{"formula": "B2 PdBe", "sg": "Pm-3m", "xc": "GGA-PBEsol", "volume [Å³/atom]": 11.0, "experimental value": "volume 11.13 Å³/atom (diffraction)"}
{"formula": "rock-salt PbSe", "sg": "Fm-3m", "case": "-1.5% biaxial strain in the (111) plane", "xc": "GFN1-xTB (tight binding)", "volume [Å³/atom]": 25.8, "experimental value": "unstrained PbSe (Fm-3m): volume 28.45 Å³/atom (120 K, diffraction)"}
{"formula": "palladium vanadium sulfide (Pd3V2S8)", "sg": "Pbam", "xc": "r²SCAN", "volume [Å³/atom]": 19.3}
{"formula": "Pd-Hg-In compound Pd4HgIn3", "sg": "Im-3m", "xc": "GGA-PBEsol", "volume [Å³/atom]": 17.1}
{"formula": "KNa(IO3)2", "sg": "P21/c", "xc": "r²SCAN", "volume [Å³/atom]": 17.0}
{"formula": "RbKSnO3", "sg": "C2/c", "xc": "r²SCAN", "volume [Å³/atom]": 18.7}
{"formula": "wurtzite BN", "xc": "HSE", "volume [Å³/atom]": 5.8, "experimental value": "BN (F-43m): volume 5.91 Å³/atom (diffraction)"}
{"formula": "W-Mo-Cu-Al compound WMoCuAl5", "sg": "P4/mmm", "xc": "GGA-PBE", "volume [Å³/atom]": 14.8}